{"compound": "wurtzite MgTe", "space_group": "P63mc", "system": "-1.5% uniaxial strain along [11-20]", "measured": "unstrained MgTe (β, wurtzite, P63mc): band gap = 3.49 eV (direct)", "method": "r2SCAN0", "computed energy gap [eV]": 4.37}
{"compound": "molybdenum tetraboride", "space_group": "Immm, No. 71", "method": "PBEsol", "heat of formation [eV atom⁻¹]": -0.21}
{"compound": "MgPt2Ga", "space_group": "I4/mmm, No. 139", "method": "r²SCAN", "shortest Mg–Pt distance [Å]": 2.72, "shortest Pt–Ga distance [Å]": 2.72}
{"compound": "SrCaGeS4", "space_group": "P2_1/m, No. 11", "method": "r2SCAN shifted to the HSE06 gap", "refractive index n (λ → ∞)": 2.19, "ε_inf": 4.80, "refractive index at 589 nm": 2.27, "optical birefringence (λ → ∞)": 0.038, "birefringence value (Δn) at λ = 589 nm": 0.035, "constringence": 20}
{"compound": "NiGeTe", "space_group": "Pmn2_1, No. 31", "method": "r²SCAN", "shortest Ni–Ge distance [Å]": 2.40, "shortest Ni–Te distance [Å]": 2.52}
{"compound": "La3ZrO", "space_group": "Pm-3m, No. 221", "system": "(2 1 1) face", "method": "PBEsol", "γ_surf [J/m^2]": 1.17}
{"compound": "ordered ScSe0.5S0.5", "space_group": "R3m, No. 160", "method": "PET-OMat-S (machine-learned potential)", "bulk elastic modulus [GPa]": 88}
{"compound": "black orthorhombic caesium lead iodide", "measured": "volume = 44.39 Å³/atom (293 K, diffraction)", "method": "LDA", "volume [Å^3/atom]": 43.3}
{"compound": "ZnSe(110) [F-43m] covered by Bi2O2Se(103) [I4/mmm]", "method": "r2SCAN+rVV10 with HSE06 band edges", "valence band offset (Bi2O2Se relative to ZnSe) [eV]": -0.00515, "conduction band offset (Bi2O2Se relative to ZnSe) [eV]": -1.40}
{"compound": "YTiIrO6", "space_group": "C2/c, No. 15", "method": "r2SCAN shifted to the HSE06 gap", "refractive index n (λ → ∞)": 2.59, "ε_inf": 6.73, "optical birefringence (λ → ∞)": 0.530, "birefringence value (Δn) at λ = 589 nm": 2.776, "absorption threshold for vertical transitions at α = 1 μm⁻¹ [eV]": 1.71}
{"compound": "Na2ZnNiF6", "space_group": "P2_1/c, No. 14", "method": "r2SCAN+U", "magnitude of the Zn quadrupole coupling constant [MHz]": 1.25, "highest NQR transition frequency for Zn [MHz]": 0.338, "principal EFG component Vzz at the Ni site [×10²¹ V/m²]": -0.055, "electric field gradient asymmetry η at the nickel nucleus": 0.40, "magnitude of the Ni quadrupole coupling constant [MHz]": 0.216, "highest NQR transition frequency for Ni [MHz]": 0.111}
{"compound": "AlGa2NAs2", "space_group": "Imm2", "system": "+2.25% uniaxial strain along [100]", "method": "r²SCAN", "min. optical phonon freq. at Γ (imag. as negative) [cm^-1]": 75.00}
{"compound": "SrTb2O4", "space_group": "Pnma, No. 62", "method": "r²SCAN", "Tb 5d orbital occupancy per atom": 1.3, "centre of gravity of the occupied Tb 5d states with respect to the top of the valence band [eV]": -2.01, "O 2p orbital occupancy per atom": 5.0, "centre of gravity of the occupied O 2p states with respect to the top of the valence band [eV]": -1.39}
{"compound": "Be3CdSeTe3", "space_group": "R3m", "method": "PBEsol", "electron effective mass [m_e]": 0.36}
{"compound": "Mg2VO3", "space_group": "Immm, No. 71", "method": "r²SCAN", "electron effective mass [m_e]": 0.39}
{"compound": "Ta2WVC4", "space_group": "Amm2, No. 38", "method": "PET-OMat-S (machine-learned potential)", "Voigt–Reuss–Hill shear modulus [GPa]": 152.4, "Hill-averaged Young's modulus [GPa]": 389.7, "ν (Hill average)": 0.279, "polycrystalline P-wave velocity [km/s]": 6.319, "vt (polycrystal) [km/s]": 3.500, "Debye temperature from elastic constants [K]": 525.8}
{"compound": "Mg3Zn2S3Se2", "space_group": "R3m, No. 160", "method": "PET-OMat-S (machine-learned potential)", "bulk elastic modulus [GPa]": 55}
{"compound": "tin selenohypodiphosphate", "space_group": "P2_1/c, No. 14", "system": "O_Se, 4e site at (0.1, 0.19, 0.94), most favorable growth conditions for the defect", "method": "r2SCAN+rVV10 with HSE06 band edges", "formation energy ΔEf with the Fermi level at the center of the bandgap [eV]": 0.53}
{"compound": "NbPd2Zn", "space_group": "P4/mmm", "method": "r²SCAN", "wavelength of the reflectance dip [nm]": 430, "reflectance at the local minimum of the reflection spectrum [%]": 46}
{"compound": "Cu4SiP8", "space_group": "I41/a", "system": "Cu vacancy, in the growth that favours it most", "method": "r2SCAN with HSE06 band edges", "remark": "further charges may be stable", "formation energy in the -1 charge state with the Fermi level at the valence band maximum [eV]": 1.50}
{"compound": "BaRu4P12", "space_group": "Im-3", "method": "r²SCAN", "bulk elastic modulus [GPa]": 164}
{"compound": "lanthanum orthoferrite", "space_group": "Imma, No. 74", "method": "r²SCAN", "remark": "doubtful", "min. optical phonon freq. at Γ (imag. as negative) [cm^-1]": 88.67}
{"compound": "Y6Ge2SiSe3", "space_group": "C2/m, No. 12", "method": "r2SCAN+rVV10", "Y 4d partial density of states at the Fermi level per eV per Y atom": 0.16, "Ge 4s partial density of states at the Fermi level per eV per Ge atom": 0.00, "Ge 4p partial density of states at the Fermi level per eV per Ge atom": 0.20, "Si 3p partial density of states at the Fermi level per eV per Si atom": 0.19, "Se 4p partial density of states at the Fermi level per eV per Se atom": 0.043}
{"compound": "Sc3Pd12Al", "space_group": "P4/mmm, No. 123", "method": "r²SCAN", "volume-normalized absorption cross section of a small nanosphere in water (400–700 nm) [μm²/μm³]": 9.8, "volume-normalized absorption cross section of a small nanosphere in water (700–1350 nm) [μm²/μm³]": 5.8}